{"formula": "trigonal Ga₄Al₂As₅Sb", "sg": "P3m1, no. 156", "xc": "GFN1-xTB (tight binding)", "mean atomic volume [Å³ per atom]": 23.9}
{"formula": "Ca2GeO4", "sg": "I4/mmm", "case": "at 16 GPa", "xc": "rigid-ion Morse (force field)", "mean atomic volume [Å³ per atom]": 10.8, "observed": "Ca2GeO4 (Pnma) at ambient pressure: volume 14.46 Å³/atom (295 K, diffraction)"}
{"formula": "HfGe2", "sg": "Cmcm", "case": "(021) surface, ending in Ge over Ge and Hf", "xc": "r²SCAN", "E_vac − EF [eV]": 4.65}
{"formula": "Sc4S", "sg": "R-3m", "xc": "PBEsol", "mean atomic volume [Å³ per atom]": 21.9}
{"formula": "Sr3PdIrO6", "sg": "C2/c", "case": "(110) surface, ending in SrO over O and, on the other side, ending in Pd over O", "xc": "r²SCAN", "mean specific surface energy [J m-2]": 1.23, "depth of empty surface states below the conduction band minimum [eV]": 0.21, "half the trace of the mean surface stress tensor (tensile positive) [N/m]": 1.0}
{"formula": "tetragonal Cs₂AgMg₂F₇", "sg": "I4/mmm, no. 139", "xc": "r2SCAN shifted to the HSE06 gap", "long-wavelength index of refraction": 1.53, "high-frequency dielectric constant ε∞": 2.35, "index of refraction n for 589 nm light": 1.54, "static electronic birefringence": 0.002, "birefringence at 589 nm": 0.002, "Abbe number": 81}
{"formula": "MgHg3Te4", "sg": "P-43m", "case": "(210) surface, ending in Hg (out of MgHg) over half a plane of Te, half a plane of Hg and 2 Te, from the bulk band edges", "xc": "r2SCAN+rVV10", "surface ionization energy [eV]": 5.15}
{"formula": "Sc3IrB7", "sg": "Cmcm", "xc": "r²SCAN", "calculated energy band gap [eV]": 0.00}
{"formula": "trigonal KNiIO₆", "sg": "P312, no. 149", "xc": "r2SCAN+SOC", "remark": "The holes are so heavy that they may hop rather than move in bands, which the calculation assumes", "σaa/τ at zero doping and T = 900 K [×10¹⁸ per Ω m s]": 0.00032, "conductivity-to-relaxation-time ratio (undoped, c direction, 900 K) [×10¹⁸ per Ω m s]": 2.7e-05}
{"formula": "rhombohedral Na₂HgMnI₆", "sg": "R3, no. 146", "xc": "r2SCAN+U+rVV10", "hole effective mass in the ab plane [mₑ]": 2.3, "hole effective mass along the c axis [mₑ]": 15}
{"formula": "amorphous Ta₀.₆Ge₀.₄O₂.₃/4H-SiC interface", "xc": "dielectric-dependent PBE0", "remark": "a learned potential made the glass", "calculated forbidden gap width of the dielectric [eV]": 6.26}
{"formula": "orthorhombic K₂NaAlO₃", "sg": "Cmme, no. 67", "xc": "r²SCAN", "E_form [eV atom⁻¹]": -2.22}
{"formula": "hexagonal Ba₅Er₂Al₂ZrO₁₃", "sg": "P6₃/mmc, no. 194", "xc": "r²SCAN", "percent change in lattice parameter a per 1% change in volume": 0.35, "per cent change in c-axis length for a unit-cell volume change of 1 per cent": 0.30}
{"formula": "Y2SiSe", "sg": "I41/amd", "xc": "r²SCAN", "imaginary part of the interband dielectric function at 0.5 eV": 18, "imaginary part of the interband dielectric function at 0.75 eV": 17, "imaginary part of the interband dielectric function at 1 eV": 15, "imaginary part of the interband dielectric function at 1.25 eV": 14, "imaginary part of the interband dielectric function at 1.5 eV": 13, "imaginary part of the interband dielectric function at 2 eV": 8.6}
{"formula": "Zr4Ta2SiC4", "sg": "C2/m", "case": "at 2 GPa", "xc": "optB88-vdW", "calculated energy band gap [eV]": 0.00}
{"formula": "monoclinic Ba₂La₂Ge₄O₁₃", "sg": "C2/c, no. 15", "xc": "r²SCAN", "single-crystal elastic constant C46 [GPa]": -2.7}
{"formula": "tetragonal CsCd₄As₃", "sg": "P4/mmm, no. 123", "xc": "r2SCAN+rVV10 and r2SCAN", "electron–LO-phonon coupling constant αe": 0.403, "electron-polaron binding energy Eb [meV]": 7.3, "Fröhlich α (holes)": 0.777, "h⁺ polaron binding energy [meV]": 15, "effective longitudinal optical phonon frequency [meV]": 18}
{"formula": "orthorhombic Zr₃FeIr₂", "sg": "Cmmm, no. 65", "xc": "r²SCAN", "density of states at the Fermi level [per eV per atom]": 0.65}
{"formula": "orthorhombic Ag₂GeS₃", "sg": "Cmc2₁, no. 36", "xc": "r²SCAN", "mean atomic volume [Å³ per atom]": 22.4, "observed": "volume 22.06 Å³/atom (diffraction)"}
{"formula": "triclinic Mn₂FeMoO₆", "sg": "P1, no. 1", "xc": "r2SCAN+U", "calculated energy band gap [eV]": 0.78}
{"formula": "orthorhombic La₂Ag₃AuSi₄", "sg": "C222, no. 21", "case": "under 1.5 GPa", "xc": "r²SCAN", "remark": "without LO-TO splitting", "top zone-centre optical mode [1/cm]": 435}
{"formula": "CuMn2(PO4)2", "sg": "P-1", "xc": "r2SCAN+U and HSE06", "high-frequency dielectric constant ε∞": 3.05, "ionic dielectric constant": 4.01, "RI": 1.75, "n_max − n_min": 0.128, "below-bandgap Fresnel reflectance": 0.074, "electronic polarizability αe [Å³ per formula unit]": 14.9}
{"formula": "monoclinic Mg₂ZrO₄", "sg": "C2/m, no. 12", "case": "hole transport", "xc": "HSE06+SOC", "thermoelectric power at 900 K and a carrier density of 1e+18 cm⁻³ [μV/K]": 817, "thermoelectric power at 900 K and a carrier density of 1e+19 cm⁻³ [μV/K]": 619, "thermoelectric power at 900 K and a carrier density of 1e+20 cm⁻³ [μV/K]": 423, "thermoelectric power at 900 K and a carrier density of 1e+21 cm⁻³ [μV/K]": 244}
{"formula": "rhombohedral La₆MoO₁₂", "sg": "R3̄, no. 148", "xc": "r²SCAN", "thermal expansion contribution to the band gap temperature coefficient at 300 K [meV/K]": 0.03, "ΔEg from zero-point lattice expansion [meV]": 7, "thermal expansion contribution to the band gap renormalization at 300 K (including zero-point expansion) [meV]": 13}
{"formula": "LaNbSe4", "sg": "P2/c", "xc": "SevenNet-0+D3(BJ) (machine-learned potential)", "bulk modulus K [GPa]": 50}
{"formula": "tetragonal TlAg₂InSe₄", "sg": "I4̄, no. 82", "xc": "r2SCAN+rVV10", "mean atomic volume [Å³ per atom]": 28.2}
{"formula": "rhombohedral Pb₃SnMgTe₅", "sg": "R3m, no. 160", "xc": "r²SCAN", "remark": "doubtful: it includes the strain energy of another functional's geometry", "E_form [eV atom⁻¹]": -0.53}
{"formula": "cubic KTaF₆", "sg": "Fm3̄m, no. 225", "case": "with the lattice vectors of TlTaF₆", "xc": "r²SCAN", "static dielectric constant ε0": 4.2}
{"formula": "Fm-3m NiSi2(111) on Fm-3m HgF2(111)", "xc": "r2SCAN+rVV10", "minimum atom–atom distance between film and substrate [Å]": 1.65, "interface dipole barrier [eV]": -1.07}
{"formula": "orthorhombic AuCu₂Zn(1 1 0) surface", "sg": "Pmmm, no. 47", "case": "4.4 Å thick", "xc": "r²SCAN", "mean nearest-neighbor separation [Å]": 2.598, "film thickness measured between the outermost atomic centers [Å]": 2.415, "smallest interatomic separation [Å]": 2.566}
{"formula": "trigonal YScCu₂Si₂", "sg": "P3̄m1, no. 164", "xc": "r²SCAN", "single-crystal elastic constant C11 [GPa]": 237, "single-crystal elastic constant C12 [GPa]": 65.6, "single-crystal elastic constant C13 [GPa]": 72.2, "single-crystal elastic constant C33 [GPa]": 111, "single-crystal elastic constant C44 [GPa]": 70.5, "single-crystal elastic constant C14 [GPa]": 8.9}
{"formula": "CsRuBr6", "sg": "F-43m", "xc": "HSE06", "calculated minimum vertical gap between the valence and conduction bands [eV]": 0.95}